Simulation summary

compound & symmetry & theory & result & experimental value \\
\hline
ZrIr3B4 & P63/m & r2SCAN & shear modulus 114 GPa; Young's modulus 301 GPa; Poisson ratio 0.32; density 13.4 g/cm³; hydrostatic bulk modulus 275 GPa; universal anisotropy index 0.24 & - \\
Mg2RhPt & P4/mmm & r2SCAN & shear modulus 59.9 GPa; Young's modulus 156 GPa; Poisson ratio 0.30; density 9.58 g/cm³; hydrostatic bulk modulus 132 GPa; universal anisotropy index 1.3 & - \\
Rb3Pr3P4S16 & P-1 & r2SCAN+rVV10 & shear modulus 10.6 GPa; Young's modulus 27.1 GPa; Poisson ratio 0.28; density 3.16 g/cm³; hydrostatic bulk modulus 19.4 GPa; universal anisotropy index 1.6 & - \\
Na2WTe4O12 & C2/c & r2SCAN & shear modulus 21.6 GPa; Young's modulus 54.8 GPa; Poisson ratio 0.27; density 5.67 g/cm³; hydrostatic bulk modulus 36.5 GPa; universal anisotropy index 1.3 & density = 5.66 g/cm³ (X-ray density, X-ray diffraction) \\
Ba2Pd7 & R-3m & r2SCAN & shear modulus 34 GPa; Young's modulus 91 GPa & - \\
MgVCoRu & F-43m & r2SCAN & shear modulus 95.2 GPa; Young's modulus 239 GPa; Poisson ratio 0.26; density 7.53 g/cm³; hydrostatic bulk modulus 165 GPa; universal anisotropy index 0.01 & - \\
LaIrPtSi2 & P4/nmm & r2SCAN & shear modulus 87.2 GPa; Young's modulus 223 GPa; Poisson ratio 0.28; density 10.8 g/cm³; hydrostatic bulk modulus 165 GPa; universal anisotropy index 0.08 & - \\
CaCrNiAs2 & I-4m2 & r2SCAN & shear modulus 24.0 GPa; Young's modulus 64.7 GPa; Poisson ratio 0.35; density 5.47 g/cm³; hydrostatic bulk modulus 67.9 GPa; universal anisotropy index 3.1 & - \\
vacancy-ordered double perovskite Cs2TeBr6 & Fm-3m & r2SCAN+rVV10 & shear modulus 8.6 GPa; Young's modulus 21.8 GPa; Poisson ratio 0.26; density 4.52 g/cm³; hydrostatic bulk modulus 15.4 GPa; universal anisotropy index 0.46 & bulk modulus = 14 GPa (powder, synchrotron X-ray diffraction to 10.3 GPa in neon) \\
C14H28N2O8 & P-1 & r2SCAN+rVV10 & shear modulus 8.7 GPa; Young's modulus 23.0 GPa; Poisson ratio 0.32; density 1.47 g/cm³; hydrostatic bulk modulus 20.1 GPa; universal anisotropy index 3.5 & - \\
Hf3IrAu2Al3 & P-62m & r2SCAN & shear modulus 78.4 GPa; Young's modulus 203 GPa; Poisson ratio 0.29; density 12.5 g/cm³; hydrostatic bulk modulus 162 GPa; universal anisotropy index 0.33 & - \\
YMg6Zn6 & Immm & r2SCAN & shear modulus 47.0 GPa; Young's modulus 113 GPa; Poisson ratio 0.20; density 4.40 g/cm³; hydrostatic bulk modulus 61.8 GPa; universal anisotropy index 0.10 & - \\
Y5RhAg4 & P4/mmm & r2SCAN & shear modulus 28.9 GPa; Young's modulus 77.3 GPa; Poisson ratio 0.34; density 7.07 g/cm³; hydrostatic bulk modulus 79.0 GPa; universal anisotropy index 0.02 & - \\
GaO & Amm2 & r2SCAN & shear modulus 33 GPa; Young's modulus 86.5 GPa & - \\
Tl3TaSe3S & R3m & r2SCAN+rVV10 & shear modulus 7.9 GPa; Young's modulus 21.6 GPa; Poisson ratio 0.36; density 7.38 g/cm³; hydrostatic bulk modulus 26.3 GPa; universal anisotropy index 4.3 & - \\
La4Ag2O & I4/mmm & r2SCAN & shear modulus 19.2 GPa; Young's modulus 52.1 GPa; Poisson ratio 0.36; density 6.78 g/cm³; hydrostatic bulk modulus 61.7 GPa; universal anisotropy index 0.55 & - \\
MgAu2In & Fm-3m & r2SCAN & shear modulus 17.7 GPa; Young's modulus 50.1 GPa; Poisson ratio 0.42; density 11.9 g/cm³; hydrostatic bulk modulus 98.3 GPa; universal anisotropy index 8.9 & - \\
B2 NiAl & - & r2SCAN & shear modulus 84 GPa; Young's modulus 218 GPa & shear modulus = 71.5 GPa (polycrystal, 295 K), Young's modulus = 206 GPa (B2) \\
FeCr8Mo7F48 & R-3 & r2SCAN+U & shear modulus 32 GPa; Young's modulus 72 GPa & - \\
Mn3(AsO4)2 & P21/c & r2SCAN+U & shear modulus 32 GPa; Young's modulus 83 GPa & - \\
SrLaCuSi3 & Fmmm & r2SCAN & shear modulus 60.4 GPa; Young's modulus 145 GPa; Poisson ratio 0.20; density 4.71 g/cm³; hydrostatic bulk modulus 78.4 GPa; universal anisotropy index 0.14 & - \\
NbNiIn & F-43m & r2SCAN & shear modulus 74.1 GPa; Young's modulus 191 GPa; Poisson ratio 0.29; density 8.36 g/cm³; hydrostatic bulk modulus 150 GPa; universal anisotropy index 0.15 & - \\
TaNb4B6 & Cmmm & r2SCAN & shear modulus 215 GPa; Young's modulus 516 GPa & - \\
SrPd2Ge2 & I4/mmm & r2SCAN & shear modulus 34.3 GPa; Young's modulus 90.6 GPa; Poisson ratio 0.32; density 7.44 g/cm³; hydrostatic bulk modulus 83.6 GPa; universal anisotropy index 0.45 & - \\